Calculated properties

r2SCAN run on Sc4AlC2Sb (P-6m2) (remark: metallic, and in good metals electrons carry most of the heat) finished: K/G = 1.51, longitudinal sound velocity = 6.75 km s⁻¹, transverse sound velocity = 4.00 km s⁻¹, average speed of sound = 4.43 km s⁻¹, Θ_D = 505 K, minimum lattice thermal conductivity = 1.2 W m⁻¹ K⁻¹
r2SCAN+rVV10 run on Ba2HfTe2S2 (I4/mmm) finished: per-axis rms displacement of Ba atoms from equilibrium at 298 K = 0.108 Å, per-axis rms displacement of Hf atoms from equilibrium at 298 K = 0.086 Å, per-axis rms displacement of Te atoms from equilibrium at 298 K = 0.105 Å, per-axis rms displacement of S atoms from equilibrium at 298 K = 0.105 Å
SCAN run on FeRuSi4 (Pmma), 2 + 2 superlattice finished: enthalpy of formation = -0.36 eV per atom
r2SCAN run on NbNiRuIr (Pmmm) finished: Bader volume averaged over Nb sites = 11.6 Å³, Bader volume averaged over Ni sites = 11.2 Å³, Bader volume averaged over Ru sites = 15.0 Å³, Bader volume averaged over Ir sites = 17.6 Å³
r2SCAN + spin-orbit coupling run on La2Ni5C3 (P4/mbm) (remark: The undoped crystal's own electrons and holes change the coefficient by 10 μV/K or more up to 10²¹ per cm³ at 300 K, up to 10²¹ at 600 K and up to 10²¹ at 900 K, and the second set's often at heavier doping and lower temperature too. Those values hang on the overlap, and on giving electrons and holes the same relaxation time. r2SCAN can close a real gap) finished: Seebeck coefficient S (undoped, DOS scattering, 300 K) = 15 μV K⁻¹, Seebeck coefficient S (undoped, DOS scattering, 600 K) = 8 μV K⁻¹, Seebeck coefficient S (undoped, DOS scattering, 900 K) = -14 μV K⁻¹
r2SCAN shifted to the HSE06 gap run on Ac2MnNpO8 (P-1) finished: calculated energy difference ΔE (absorption onset minus band gap) = 0.04 eV, photon energy at which the direct absorption coefficient reaches 10 μm⁻¹ = 3.43 eV, linear absorption coefficient (direct transitions, 589 nm) = 0.00 per μm, maximum theoretical PV efficiency for a 0.5-micrometer-thick absorber (direct absorption only) = 10.1 %
r2SCAN run on Mg4In5Ga (P-1) finished: L* = 94, CIELAB a* = 0.00, yellowness (b*) = 0.00, CIELAB chroma C* = 0.00
HSE06 run on Li2SbAsS4 (Imma) finished: calculated energy band gap = 1.65 eV
r2SCAN run on SrPdSn2Si (I4mm) finished: Si 3p electron count per atom (filled states) = 3.0, band center ε_3p − E_F of occupied Si states = -3.09 eV
r2SCAN run on BaPt2Sb2 (C2/m), neutral Pt-site vacancy (next to 1 Pt and 4 Sb), 40-atom cell finished: average outward displacement of the defect's nearest neighbors = 0.073 Å, largest atomic shift in the host crystal = 0.256 Å
PBEsol run on alpha-cristobalite silica finished: volume per atom = 14.9 Å³ per atom; vs experiment: volume 14.36 Å³/atom (301 K, diffraction)
r2SCAN run on MnGa2Se2S2 (P1) (remark: without LO-TO splitting) finished: ω_max(Γ) = 342 1/cm
GW (G0W0@PBEsol) run on CsSnF3 (R3c) finished: calculated direct band gap = 6.243 eV
r2SCAN+rVV10 run on C5H5Br5 (P21/c) finished: C 2p electron count per atom (filled states) = 3.0, H 1s electron count per atom (filled states) = 0.7, barycentre of the filled part of the H 1s band referenced to the valence band edge E_v = -5.85 eV, Br 4p electron count per atom (filled states) = 5.1, barycentre of the filled part of the Br 4p band referenced to the valence band edge E_v = -1.53 eV
SevenNet-l3i5 (machine-learned potential) run on Mo2Si3C5 (R3m), -1.5% uniaxial strain along [0001] finished: minimum optical phonon frequency ω_min at the Γ point (imaginary modes negative) = 59.03 1/cm
r2SCAN+rVV10 run on ZnInAlTe2Se2 (P1) finished: conduction-band density-of-states effective mass = 0.28 mₑ, CB effective density of states at 300 K = 3.7e+18 cm^-3, energy difference between the first and second conduction bands = 0.61 eV, hole effective mass m_h* = 0.44 mₑ, DOS effective mass m*_DOS (holes) = 0.83 mₑ, N_V (300 K) = 1.9e+19 cm^-3
r2SCAN run on InNiF6 (R-3), Cd substituting for In, 1 in 4 (remark: doubtful: the moment doesn't fit the electron count, so bands are partly filled on this k-mesh) finished: calculated width of the largest electronic gap close to E_F = 0.614 eV, calculated electronic gap between occupied and empty levels = 0.000 eV
r2SCAN run on CaLa2Cu4Si4 (Immm) finished: Si 3p electron count per atom (filled states) = 3.4, band center ε_3p − E_F of occupied Si states = -2.61 eV
r2SCAN run on BaPd4BiP2 (P4/mmm) finished: real part of the dielectric function at 633 nm = -9.2, imaginary part of the dielectric function at 633 nm = 13
r2SCAN run on Mg2Pd2Si3 (C2/m) (remark: metallic, and in good metals electrons carry most of the heat) finished: K/G = 2.65, longitudinal sound velocity = 5.84 km s⁻¹, transverse sound velocity = 2.93 km s⁻¹, average speed of sound = 3.28 km s⁻¹, Θ_D = 389 K, minimum lattice thermal conductivity = 1.0 W m⁻¹ K⁻¹
HSE06 + spin-orbit coupling run on GaSb/In0.1875Al0.8125As0.5625Sb0.4375 interface on GaSb(001) finished: conduction band lineup (In0.1875Al0.8125As0.5625Sb0.4375 measured from GaSb) = 0.167 eV, valence band lineup (GaSb measured from In0.1875Al0.8125As0.5625Sb0.4375) = 0.599 eV, calculated energy gap of GaSb = 0.589 eV, calculated energy gap of In0.1875Al0.8125As0.5625Sb0.4375 = 1.36 eV
r2SCAN-L run on α-BaZn2As2 (Pnma) finished: volume per atom = 23.4 Å³ per atom; vs experiment: volume 23.19 Å³/atom (diffraction)
r2SCAN+rVV10 with HSE06 band edges run on C2H10N2O6P2Zn2 (P2_1/c), P-site vacancy, in equilibrium with the phases into which the crystal would decompose finished: ΔE_f(q = +3) with the Fermi energy at the VBM = 7.15 eV, ΔE_f(q = +2) with the Fermi energy at the VBM = 6.26 eV, ΔE_f(q = +1) with the Fermi energy at the VBM = 6.97 eV, ΔE_f(q = 0) with the Fermi energy at the VBM = 8.01 eV, ΔE_f(q = -1) with the Fermi energy at the VBM = 10.82 eV, ΔE_f(q = -2) with the Fermi energy at the VBM = 14.61 eV
HSE06 + spin-orbit coupling run on Cs2Hg3Ge2S8 (P-1), holes finished: thermoelectric power (TEP) at 900 K with doping of 1e+18 per cubic centimetre = 766 μV K⁻¹, thermoelectric power (TEP) at 900 K with doping of 1e+19 per cubic centimetre = 568 μV K⁻¹, thermoelectric power (TEP) at 900 K with doping of 1e+20 per cubic centimetre = 370 μV K⁻¹, thermoelectric power (TEP) at 900 K with doping of 1e+21 per cubic centimetre = 172 μV K⁻¹
r2SCAN run on LaPu2N4 (Cmc2_1) finished: enthalpy of formation = -1.43 eV per atom
r2SCAN run on Ta5S8 (C2/m) finished: average distance from Ta to its 6 nearest neighbors = 2.519 Å
r2SCAN run on Ti2Ni3Rh3 (Pmmm) finished: imaginary part of the interband dielectric function at 0.5 eV = 34, imaginary part of the interband dielectric function at 0.75 eV = 32, imaginary part of the interband dielectric function at 1 eV = 30, imaginary part of the interband dielectric function at 1.25 eV = 34, imaginary part of the interband dielectric function at 1.5 eV = 40, imaginary part of the interband dielectric function at 2 eV = 51
PBEsol run on BaB2ZrS3O3 (P1) (remark: without LO-TO splitting) finished: ω_max(Γ) = 1227 1/cm
HSEsol run on HfSnO4 (Pm) (remark: doubtful: the cells may differ in a second way, such as a distortion that only some of them made, so their differences needn't come from the stated change) finished: calculated direct band gap = 3.966 eV, hole conductivity effective mass (directional harmonic mean) = 1.288 mₑ
r2SCAN+rVV10 run on hexagonal NbN (10-11) on δ-Ni2Si (101) finished: separation work = 3.96 J m-2, minimum distance across the interface d_min = 2.10 Å, contact potential difference Φ(NbN) − Φ(Ni2Si) = -0.784 eV
r2SCAN+rVV10 run on Tl4AtCl3 (Cmmm) finished: energy separation between the two highest valence bands = 0.22 eV
r2SCAN + spin-orbit coupling run on AlIrCl6 (C2) finished: spin splitting of the valence band = 8 meV, valence-band spin-splitting coefficient α = 0.09 eV Å, magnitude of the conduction-band spin splitting = 11 meV